DFT results

Nb3Co (space group Pm-3n) / PBEsol+DMFT / electronic heat capacity coefficient γ: 9.804 mJ/(mol K²)
PrRh2Si2 (space group I4/mmm, tetragonal) / PBEsol+DMFT / electronic heat capacity coefficient γ: 5.640 mJ/(mol K²) [experimental value: Sommerfeld coefficient = 18 mJ/(mol K²) (roughly, in the antiferromagnetic state, by relaxation calorimetry, on a single crystal)]